First-principles data

Task: estimate the r²SCAN result for hexagonal molybdenum trioxide (space group P63, #173).
Answer: nearest-neighbour bond length d(Mo–O) 1.76 Å

Task: estimate the r²SCAN result for orthorhombic Pt7Sc4Si2 (space group Pbam, #55).
Answer: C44 99.4 GPa, C55 94.6 GPa and C66 87.6 GPa

Q: What does r2SCAN+U give for monoclinic NiLa2GeO6 (space group P21/c, #14)?
A: The energy above the convex hull is 0.0 meV per atom and the crystallographic density Dx is 7.11 g/cm^3.

Q: What does TASK give for rhombohedral CdHg4S3Se2 (space group R3m, #160)?
A: The DOS within ~0.2 eV of EF is 0.362 states/eV per atom.

Q: What does r2SCAN+rVV10 give for P4mm BaTiO3(110) on Fm-3m CdO(100)?
A: The interfacial work of separation is 0.83 J/m2, the shortest interfacial contact distance is 2.22 Å and the interfacial dipole energy is -0.05 eV.

Q: What does r2SCAN+rVV10 give for a self-trapped hole (STH) in monoclinic benzene chromium tricarbonyl (space group P21/m, #11)?
A: The E_trap is 0.30 eV, the level energy relative to the VBM (E − E_VBM) is 0.72 eV and the structural distortion energy ΔE_dist is 0.42 eV.

Task: estimate the r2SCAN+rVV10 result for orthorhombic Cs5GeAs3 (space group Pnma, #62).
Answer: cesium phonon band centre 57 cm-1, germanium phonon band centre 175 cm-1 and arsenic phonon band centre 113 cm-1

Q: What does HSE06 give for a Ba_Rb center in rhombohedral YRbS2 (space group R-3m, #166)?
A: The ε(+/0) − Ev is 3.20 eV and the Ec − ε(+/0) is 0.07 eV.

Q: What does r²SCAN give for Ca4PtO6 (space group R-3c)?
A: The average Bader volume per Ca atom is 11.7 Å3, the average Bader volume per Pt atom is 11.8 Å3 and the average Bader volume per O atom is 13.7 Å3.

Task: estimate the r2SCAN+rVV10 result for monoclinic CdKCsBr4 (space group P21/m, #11).
Answer: hole effective mass along b 0.43 mₑ, hole mass mh at 11 degrees from [101] 14 mₑ and hole mass mh at 4 degrees from [10−1] 28 mₑ

Task: estimate the r2SCAN with spin–orbit coupling result for valence-band holes in orthorhombic molybdenum diphosphide (space group Cmc21, #36) (remark: The undoped crystal's own electrons and holes change the coefficient by 10 μV/K or more up to 10²¹ per cm³ at 300 K, up to 10²¹ at 600 K and up to 10²¹ at 900 K, and the second set's often at heavier doping and lower temperature too. Those values, of which some even have their sign reversed, hang on the overlap, and on giving electrons and holes the same relaxation time. r2SCAN can close a real gap. HSE06 gives these bands no gap).
Answer: thermopower at 300 K for a doping level of 1e+18 cm⁻³ 1 μV K⁻¹, thermopower at 300 K for a doping level of 1e+19 cm⁻³ 1 μV K⁻¹, thermopower at 300 K for a doping level of 1e+20 cm⁻³ 1 μV K⁻¹ and thermopower at 300 K for a doping level of 1e+21 cm⁻³ 1 μV K⁻¹

When Cu3Au (Pm-3m) is measured, the volume is 13.08 Å³/atom (diffraction).
Task: estimate the EAM (force field) result for tetragonal Cu3Au (space group I4/mmm, #139).
Answer: average volume per atom 13.2 A^3/atom

Task: estimate the r²SCAN result for tetragonal Ga6RhBa (space group P4/mmm, #123).
Answer: DOS at the Fermi level 0.37 per eV per atom

Task: estimate the HSE06 result for triclinic C9H13N5O3 (space group P-1, #2).
Answer: calculated band gap 4.19 eV

Experimentally, FeGe (P213) has a volume of 12.89 Å³/atom (diffraction).
Q: What does PBEsol give for hexagonal FeGe (space group P6/mmm)?
A: The average volume per atom is 13.8 A^3/atom.

Task: estimate the r2SCAN+rVV10 result for orthorhombic ZnBa2As2 (space group Ibam, #72).
Answer: magnetic moment 0.00 μB/atom

Task: estimate the r²SCAN result for the 99Ru Mössbauer spectrum of tetragonal Ag2RuSc3 (space group P4/mmm, #123).
Answer: Ru Mössbauer shift δ (w.r.t. Ru metal) -0.06 mm/s, quadrupole coupling eQV_zz at the Ru site 0.40 mm/s, EFG Vzz (Ru) 5.11 ×10²¹ V/m² and electric field gradient asymmetry η at the ruthenium nucleus 0.00

Task: estimate the CCSD(T) embedded in RPA+ result for Cr_i migration in wurtzite aluminum nitride (neutral charge state) (remark: At the highest saddle the closed shell isn't the lowest electronic state; If the spin changes on the way, to 4 unpaired electrons, the barrier in r2SCAN could be as low as 1.31 eV; If the spin changes on the way, to 4 unpaired electrons, the barrier in HSE06 could be as low as 1.23 eV; If the spin changes on the way, to 2 unpaired electrons, the barrier in r2SCAN in the smaller cell could be as low as 1.58 eV; this method missed its lab check).
Answer: diffusion barrier in the (0 0 1) plane 2.98 eV

Task: estimate the r²SCAN result for CaTiS3 (space group Pnma).
Answer: average Bader volume per Ca atom 13.0 Å3, average Bader volume per Ti atom 8.9 Å3 and average Bader volume per S atom 25.9 Å3

Task: estimate the r²SCAN result for monoclinic NbTi3N (space group C2/m, #12).
Answer: volume-normalised absorption cross-section of a small spherical particle in water over 400–700 nm 14 μm²/μm³ and volume-normalised absorption cross-section of a small spherical particle in water over 700–1350 nm 4.5 μm²/μm³

Q: What does r²SCAN give for trigonal AlIn2F9 (space group P321, #150)?
A: The conduction-band effective mass parallel to the ab plane is 0.52 mₑ and the me*[001] is 0.55 mₑ.

Task: estimate the GLLB-SC result for tetragonal CdSiN2 (space group I-42d, #122) ((001) biaxial strain, ε = -0.75%).
Answer: calculated band gap 3.01 eV

Task: estimate the r2SCAN with spin–orbit coupling result for orthorhombic TiMnSr4O8 (space group Cmmm, #65).
Answer: MAE per unit volume 0.011 MJ/m³ and magnetocrystalline anisotropy (MCA) 0.012 meV per magnetic atom

Measurements on HBr (Cmc21) find a volume of 23.36 Å³/atom (diffraction).
Task: estimate the r2SCAN+D3(BJ) result for hydrogen bromide phase III (space group Cmc21, #36).
Answer: average volume per atom 22.2 A^3/atom